Simulation summary

intermetallic Ba3V4Ag3 (space group Cmmm) was studied in r2SCAN meta-GGA, where its total magnetic moment per atom equals 0.00 μB per atom.
TaON (space group I41md) was studied in r2SCAN meta-GGA, where its c_V(298 K) equals 0.260 kJ/(kg K).
Within r2SCAN meta-GGA, Y2ZrP3 (yttrium zirconium phosphide) (space group I4/mmm) is found to have an yttrium 4d density of states at the Fermi energy per eV per yttrium atom of 0.26, a zirconium 4d density of states at the Fermi energy per eV per zirconium atom of 0.63 and a phosphorus 3p density of states at the Fermi energy per eV per phosphorus atom of 0.097.
Within r2SCAN + SOC, Na2PdC2 (sodium palladium carbide) (space group P-3m1) (remark: The undoped crystal's own electrons and holes change the coefficient by 10 μV/K or more up to 10¹⁹ per cm³ at 900 K, and the second set's often at heavier doping and lower temperature too. Those values hang on the gap, and on giving electrons and holes the same relaxation time. r2SCAN usually makes a gap too narrow. HSE06 gives these bands a gap of 1.49 eV) is found to have an electrical conductivity per relaxation time σ/τ of the undoped material at 600 K of 0.0020 ×10¹⁸ per Ω m s and an electrical conductivity per relaxation time σ/τ of the undoped material at 900 K of 0.080 ×10¹⁸ per Ω m s.
Within r2SCAN meta-GGA, intermetallic Mg3Ag3Zn2Ga (space group P-62m) is found to have an absorption cross section per unit volume of a small sphere in water from 400 to 700 nm of 10 μm²/μm³ and an absorption cross section per unit volume of a small sphere in water from 700 to 1350 nm of 3.5 μm²/μm³.
MgZnO2 (space group R-3m) was studied in r2SCAN meta-GGA, where its ε_inf equals 3.71, its ionic dielectric constant equals 12.0, its optical index n equals 1.93, its birefringence magnitude equals 0.017, its R (below E_g) equals 0.100 and its electronic part of the polarisability (α_el) equals 4.31 Å³ per formula unit.
Within r2SCAN+U, MnO2 (space group Fd-3m) is found to have a shear elastic modulus of 76 GPa and a Young modulus of 185 GPa.
FeCoAlSi (space group F-43m) was studied in r2SCAN meta-GGA, where its optical dielectric constant (real part, 633 nm) equals 5.9 and its imaginary relative permittivity (2nk) at 633 nm equals 19.
RbPb2PuCl8 (space group Pmmm) was studied in r2SCAN+rVV10, where its nearest-neighbour Pu–Cl distance equals 2.81 angstrom, its nearest-neighbour Pb–Cl distance equals 2.85 angstrom and its nearest-neighbour Rb–Cl distance equals 3.14 angstrom.
AgIn3Ga2S4Se4 (space group P-4) was studied in DFT (PBEsol) (remark: doubtful: the gap is so narrow that the bands may be inverted), where its electron effective mass equals 0.12 m0.
Within r2SCAN meta-GGA, Cu2SiSe2S (space group Cmc21) (remark: signs depend on the cell's orientation) is found to have an electro-optic coefficient r51 of 2.08 pm/V, an electro-optic coefficient r42 of 1.74 pm/V, an electro-optic coefficient r13 of 1.55 pm/V, an electro-optic coefficient r33 of -1.53 pm/V and an electro-optic coefficient r23 of 1.42 pm/V.
A 2D sheet of KSnFBr2 (space group P21/m) (number of layers: 2) was studied in PET-MAD-S 1.6+D3(BJ) (machine-learned potential), where its energy of cleavage equals 0.27 J m⁻².
Tl4CaU3O12 (thallium calcium uranium oxide) (space group Im-3m) was studied in r2SCAN meta-GGA, where its distance to the convex hull equals 7 meV per atom, its atomization energy per atom equals 5.67 eV per atom, its mass per unit volume equals 8.99 g/cm³ and its formation energy with SOC equals -2.625 eV per atom.
Within r2SCAN meta-GGA, Pd7InAs2Te2 (space group I4/mmm) is found to have an As-site V_zz of -9.03 ×10²¹ V/m², an asymmetry parameter η of the As EFG tensor of 0.00, a size of the As NMR quadrupolar coupling C_Q of 67.9 MHz, a frequency of the uppermost As NQR line of 34.0 MHz, a Te-site V_zz of -15.8 ×10²¹ V/m² and an asymmetry parameter η of the Te EFG tensor of 0.00.
YInTe3 (yttrium indium telluride) (space group Ama2) was studied in r2SCAN+rVV10, where its average QTAIM atomic volume of Y equals 16.5 Å3, its average QTAIM atomic volume of In equals 24.2 Å3 and its average QTAIM atomic volume of Te equals 47.7 Å3.
Within BEEF-vdW, InGeS3 (space group P-31m) is found to have a calculated band gap E_g of 1.17 eV.
PdSi4P4 (space group P1) (at T = 600 K) was studied in r2SCAN meta-GGA, where its lattice thermal conductivity equals 5.5 W/m·K, its isotopically pure lattice thermal conductivity equals 5.5 W/m·K, its κ_lat (grain size 100 nm) equals 3.3 W/m·K, its thermal diffusivity of the lattice equals 2.5 mm²/s, its volumetric heat capacity at constant volume equals 2.19 MJ/(m³ K) and its C_v-weighted anharmonic phonon linewidth as % of frequency equals 1.7.
intermetallic Sr3Pt3Sn (space group Cmcm) was studied in r2SCAN meta-GGA, where its total DOS at the Fermi energy calculated with SOC equals 0.62 per eV per atom.
The (110) surface of LiPN2 (space group I-42d) was studied in r2SCAN meta-GGA, where its γ_surf equals 2.08 J m⁻².
Ni2O(PO4) (space group I41/amd) was studied in r2SCAN+U, where its mass per unit volume equals 4.54 g/cm³, its energy above the convex hull of competing phases equals 33 meV per atom and its DOS at E_F equals 0.21 per eV per atom.
A (0001)-oriented surface of Ca2N (calcium nitride) (space group R-3m) (Ca termination above N) was studied in r2SCAN+rVV10, where its work function equals 3.60 eV. Experimentally, Ca2N (R-3m) has a work function of 3.5 eV (photoemission).
Within r2SCAN meta-GGA, Mg6AuAl2 (space group P-62m) is found to have a bulk elastic modulus of 55 GPa.
Fr2CaBr2Cl2 (space group I4/mmm) was studied in r2SCAN+rVV10, where its distance to the convex hull equals 0.0 meV per atom, its mass per unit volume equals 4.50 g/cm³ and its formation energy with SOC equals -2.379 eV per atom.
Within r2SCAN meta-GGA, B2 TiCo (space group Pm-3m) is found to have a heat of formation of -0.41 eV per atom. As measured, it has a formation enthalpy of -0.428 eV/atom (298 K, direct synthesis calorimetry).